Simulation summary

Within r2SCAN+rVV10, SnAs$_{2}$Te$_{4}$ (R-3m) is found to have an average net Bader charge per Sn atom of 0.67 e, an average net Bader charge per As atom of 0.20 e and an average net Bader charge per Te atom of -0.27 e.
Within DFT (r2SCAN), CsRb2Np3O12 (R-3m) is found to have an atomic volume of 19.0 Å^3/atom.
Within hybrid DFT (HSE06), sodium niobium fluoride (Na$_{5}$Nb$_{2}$F$_{13}$) (C2/m) is found to have a computed minimum vertical gap between the valence and conduction bands of 2.19 eV.
Within DFT (PBEsol), Al substituting for In (site 2 of 4) in Ba2In5Ga3 (C222) (1 in 15) is found to have a substitution energy of 0.27 eV.
Within PET-MAD-S 1.6 (machine-learned potential), BaSrCdMoO6 (F-43m) (remark: without LO-TO splitting) is found to have a highest phonon wavenumber at q = 0 (without LO–TO splitting) of 835 cm^-1.
Within DD-RSH-CAM, an Al interstitial in anatase (TiO$_{2}$) is found to have an ε(2+/3+) − E$_{v}$ of 4.12 eV.
garnet-type Sr$_{3}$In$_{2}$Ge$_{3}$O$_{12}$ was studied in a hybrid's calculation of manganese's light (HSE06 ΔSCF on r2SCAN+U's structure, scaled to measurement), where its emission energy E$_{em}$ of Mn²⁺ equals 2.26 eV.
Within r2SCAN+rVV10, the (110) facet of SnGeS$_{3}$ (P2$_{1}$/c) (terminated by Sn over S, from the bulk band edges) is found to have a VBM depth below vacuum of 5.06 eV.
N-type carriers in TlH$_{2}$PO$_{3}$ (Pna2$_{1}$) was studied in r2SCAN + spin-orbit coupling, where its absolute Seebeck coefficient S(T = 300 K) at doping level N = 1e+18 cm⁻³ equals -475 uV/K, its absolute Seebeck coefficient S(T = 300 K) at doping level N = 1e+19 cm⁻³ equals -280 uV/K, its absolute Seebeck coefficient S(T = 300 K) at doping level N = 1e+20 cm⁻³ equals -111 uV/K and its absolute Seebeck coefficient S(T = 300 K) at doping level N = 1e+21 cm⁻³ equals -27 uV/K.
MgHgO2 (R-3m) was studied in a search for hops corrected in HSE06 (with a learned potential, which alone relaxed some or all structures), where its copper interstitial migration energy along the most favorable pathway (HSE06) equals 0.747 eV.
Within DFT (r2SCAN), Sr$_{4}$CaMg$_{2}$ intermetallic (R-3m) is found to have a resistivity–mean free path product along the worst axis of 30.6 ×10⁻¹⁶ Ω m².
Within hybrid DFT (HSE06), the (21-34) surface of La3BiO6 (R-3) (ending in LaO2 over La, from the bulk band edges) is found to have a VBM depth below vacuum of 4.10 eV.
cobalt manganese vanadium oxide (CoMnV$_{4}$O$_{12}$) (C2/m) (temperature: 300) was studied in Boltzmann equation in the hybrid HSE06, where its mean fractional phonon linewidth ⟨Γ/ω⟩ at T = 300 K from HSE06 equals 10.7 %.
AuAlS2 (C2/c) (-0.75% biaxial strain in the (001) plane) was studied in DD-r2SCANH, where its computed E$_{g}$ (direct) equals 2.316 eV.
Within r2SCAN+rVV10, KAs(001)/CuGaSe$_{2}$(110) is found to have a work of separation of 0.459 J m-2, a closest atomic contact across the interface of 2.55 Å and an interfacial dipole energy of -2.31 eV.
Within DFT (r2SCAN), ordered Ba$_{0.5}$Sr$_{0.5}$Mg (P4/mmm) is found to have a perceptual lightness L* of 79, a CIE a* of -4, a yellowness (b*) of 0.00 and a chroma (C*$_{ab}$) of 4.
CdBi$_{2}$ intermetallic (Pnnm) was studied in r2SCAN+rVV10, where its average net Bader charge per Cd atom equals 0.20 e and its average net Bader charge per Bi atom equals -0.10 e.
Within DFT (r2SCAN), scandium rhodium gallium germanide (Sc$_{3}$RhGa$_{3}$Ge$_{2}$) (P-62m) is found to have a DOS at E$_{F}$ of 0.26 per eV per atom.
Within hybrid DFT (HSE06), an O interstitial in Mg$_{6}$GeO$_{8}$ (Fm-3m) is found to have an ε(2-/-) − E$_{v}$ of 5.48 eV and an E$_{c}$ − ε(2-/-) of 0.70 eV.
Within rVV10+SOC, cesium yttrium thallium selenide (CsY$_{2}$TlSe$_{4}$) (P-6m2) is found to have a lowest zone-centre optic mode frequency (negative when imaginary) of 36.56 cm^-1.
Within DFT (r2SCAN), U$_{2}$SiO$_{8}$·2H$_{2}$O (Fddd) is found to have a n(U 6d) per atom summed over filled states of 1.7, an occupied U 6d band center relative to the valence band maximum of -3.30 eV, a n(U 5f) per atom summed over filled states of 2.6, an occupied U 5f band center relative to the valence band maximum of -1.77 eV, a n(H 1s) per atom summed over filled states of 0.3 and an occupied H 1s band center relative to the valence band maximum of -7.33 eV.
Within DFT (r2SCAN), Y$_{8}$NiAg$_{2}$ intermetallic (Cm) is found to have a resistivity–mean free path product along the worst axis of 49.0 ×10⁻¹⁶ Ω m² and a spin polarization of the current of -5 %.
Within DFT (r2SCAN), bismuth hafnium zirconium oxide (BiHfZrO$_{6}$) (Cmm2) is found to have a n(Bi 6s) per atom summed over filled states of 1.4, an occupied Bi 6s band center relative to the valence band maximum of -8.65 eV, a n(Bi 6p) per atom summed over filled states of 1.1, an occupied Bi 6p band center relative to the valence band maximum of -4.85 eV, a n(Hf 5d) per atom summed over filled states of 1.6 and an occupied Hf 5d band center relative to the valence band maximum of -3.99 eV.
manganese cobalt boride (Mn$_{3}$CoB$_{2}$) (Fmm2) was studied in DFT (r2SCAN), where its formation enthalpy equals -0.25 eV per atom.
Within DFT (r2SCAN), FeCoGa (I4mm) (remark: metallic, and in good metals electrons carry most of the heat) is found to have a K/μ of 2.22, a compressional wave velocity of 5.48 km s⁻¹, a shear wave velocity of 2.91 km s⁻¹, an average elastic wave velocity v$_{m}$ of 3.25 km s⁻¹, a Θ$_{D}$ of 421 K and a glass limit of κ$_{lat}$ of 1.2 W/mK.
ordered W$_{0.75}$Mo$_{0.25}$Se$_{1.5}$S$_{0.5}$ (P3m1) was studied in r2SCAN+rVV10, where its formation enthalpy equals -0.71 eV per atom.
barium aluminum niobium oxide (Ba$_{2}$AlNbO$_{6}$) (R-3m) was studied in hybrid DFT (HSE06), where its computed minimum vertical gap between the valence and conduction bands equals 4.22 eV and its bandgap calculated with spin–orbit coupling (SOC) equals 4.22 eV.
Within DFT (r2SCAN), YAsS (Pnma) is found to have a mean on-site interatomic force constant (IFC) for Y of 125 N/m, a mean on-site interatomic force constant (IFC) for As of 107 N/m and a mean on-site interatomic force constant (IFC) for S of 119 N/m.
Within hybrid DFT (HSE06), Rb$_{12}$O$_{5}$F$_{2}$ (C2/m) is found to have a computed energy band gap of 2.15 eV.
Within DFT (r2SCAN), MgGeP$_{2}$ (P-4m2) (-1.5% uniaxial strain along [100], other dimensions held) is found to have an E$_{strained}$ − E$_{unstrained}$ of 2.284 meV/atom and a tension-positive uniaxial stress of -2.149 GPa.
Within DFT (r2SCAN), Mg2ZrPt3 (P-3m1) is found to have an electronic DOS in a window of about ±0.4 eV centered on the Fermi energy of 0.458 states/eV per atom.
Within DFT (PBEsol), HgPbS (Pmn21) (remark: without LO-TO splitting) is found to have a highest phonon wavenumber at q = 0 (without LO–TO splitting) of 201 cm^-1.